Computed values

According to DFT-PBEsol, cubic BaSi2 (+0.75% (001) biaxial strain) has a volume of 25 Å³ per atom. As measured, unstrained BaSi2 (P-3m1) has a volume of 25.20 Å³/atom (diffraction). According to DFT-r2SCAN, VPd5Zn4 in #123 has a volume of 14 Å³ per atom.